DFT results

| formula | space group | case | method | remark | result | observed |
|---|---|---|---|---|---|---|
| SrZn2In | Pmma, no. 51 | - | DFT-r2SCAN | - | absorption of a small sphere in water (400 to 700 nm) 17 μm²/μm³; absorption of a small sphere in water (700 to 1350 nm) 5.3 μm²/μm³ | - |
| HfMnIn5 | P4/mmm, no. 123 | - | DFT-r2SCAN | - | quadrupole coupling size (Mn) 7.48 MHz; highest NQR line (Mn) 2.25 MHz | - |
| amorphous Sn55Si28In17 oxide | - | - | r²SCAN+rVV10 | a learned potential made the glass | harmonic heat capacity (100 K) 0.173 J/(g K); harmonic heat capacity (150 K) 0.258 J/(g K); harmonic heat capacity (200 K) 0.325 J/(g K); harmonic heat capacity (250 K) 0.378 J/(g K); harmonic heat capacity (300 K) 0.419 J/(g K); harmonic heat capacity (400 K) 0.474 J/(g K) | - |
| TmIn3 | Pm-3m | - | DFT-r2SCAN | - | unscreened plasma energy of free electrons 6.62 eV; lowest plasmon 12.35 eV; plasmonic quality −ε1/ε2 at 633 nm 0.52; sunlight absorbed by an opaque piece 28 %; daylight through a 10 nm film 16 %; mean interband ε2 from 800 to 2500 nm 39 | - |
| TiTaCo2Ir2Zn2 | P-4m2 | - | DFT-r2SCAN | - | electrons per atom (filled shells, Ti 3d) 2.9; band centre from the Fermi level (filled shells, Ti 3d) -2.42 eV; electrons per atom (filled shells, Ta 5d) 4.1; band centre from the Fermi level (filled shells, Ta 5d) -3.31 eV; electrons per atom (filled shells, Co 3d) 7.9; band centre from the Fermi level (filled shells, Co 3d) -2.02 eV | - |
| GaF3 | Cmcm | - | DFT-r2SCAN | - | gap slope with pressure 141 meV/GPa; computed gap slope with log volume -6.55 eV; computed least direct gap slope with log volume -6.64 eV; hydrostatic bulk modulus 46.4 GPa | GaF3 (R-3c): bulk modulus = 28 GPa (powder, angle-dispersive X-ray diffraction up to 10 GPa) |
| RbBaSb | P63/mmc | - | DFT-PBEsol | - | volume 39.6 Å³ per atom | - |
| Pt4Si3Ge | Pm, no. 6 | uniaxial [001] strain of -3% | DFT-r2SCAN | - | lowest optical phonon at the zone centre (negative if imaginary) -33.26 cm⁻¹ | - |
| C6H3I3 | P212121 | - | r²SCAN+D3(BJ) | without LO-TO splitting | highest zone-center phonon 3194 cm⁻¹ | - |
| Zr5AgBi3 | P63/mcm, no. 193 | - | DFT-r2SCAN | - | computed band gap with spin-orbit coupling 0.00 eV | - |
| Ca2NF | Fd-3m | N on F's site | r²SCAN with HSE06 band edges | further charges may be stable | zero phonon line (electron capture at charge -1) 1.65 eV; relaxation energy (electron capture at charge -1) 0.59 eV; mean phonon energy (electron capture at charge -1) 52 meV; lower bound on the Huang Rhys factor (electron capture at charge -1) 11.3; classical barrier to nonradiative capture (electron capture at charge -1) 0.48 eV; emission peak if radiative (electron capture at charge -1) 1.06 eV | - |
| NaSmP4O12 | P21/c, no. 14 | - | DFT-r2SCAN | 4f levels left out | energy above hull 0.0 meV/atom; density 3.50 g/cm³ | - |
| MnSb2O4 | P42/mbc | (210) surface, ending in half a plane of Mn over SbO2, from the bulk band edges | DFT-HSE06 | - | surface ionization energy 5.27 eV | - |
| LiCeSn2 | Cmcm, no. 63 | - | DFT-r2SCAN | - | density 6.44 g/cm³ | - |
| ScVRh4Ga2 | P4/mmm, no. 123 | - | DFT-r2SCAN | - | interband ε2 (3 eV) 17; interband ε2 (5 eV) 11 | - |
| SiSe2 | Ibam, no. 72 | at 2 gigapascals | HSE06+D3 | - | computed band gap 2.43 eV | SiSe2 (phase not stated) at ambient pressure: band gap = 2.4 eV |
| HoCrTeO6 | P-31c, no. 163 | - | r²SCAN+U and HSE06 | - | strongest infrared line 474 cm-1; strongest infrared line's intensity 2289 km/mol; total infrared intensity 6591 km/mol; highest polar longitudinal frequency 749 cm-1 | - |
| WGe | P4/nmm, no. 129 | - | TPSS | - | volume 15.2 Å³ per atom | - |
| Cr2S2BrCl | Pmm2 | - | r²SCAN+rVV10 | - | energy above hull 2 meV/atom; cohesive energy 3.92 eV/atom; density 3.72 g/cm³ | - |
| La8FeSn2 | C2/m, no. 12 | - | DFT-r2SCAN | - | magnetisation 0.048 T; spin polarisation at Fermi level -19 % | - |
| LaRhGa2 | Cmmm | - | DFT-r2SCAN | metallic, and in good metals electrons carry most of the heat | bulk over shear modulus 2.78; longitudinal sound speed 4.33 km/s; transverse sound speed 2.13 km/s; mean sound speed 2.39 km/s; Debye temperature 259 K; minimum lattice thermal conductivity 0.63 W/(m K) | - |
| Mg2InSbN4 | Pmn21 | - | r²SCAN+SOC | - | undoped conductivity over relaxation time (900 K) 0.00070 ×10¹⁸ per Ω m s | - |
| Sc6SbAs2Te3 | C2/m, no. 12 | - | DFT-r2SCAN | - | interband ε2 (3 eV) 9.1; interband ε2 (5 eV) 8.8 | - |
| Hf5Rh6Au | Immm, no. 71 | - | DFT-r2SCAN | - | formation energy -0.89 eV per atom | - |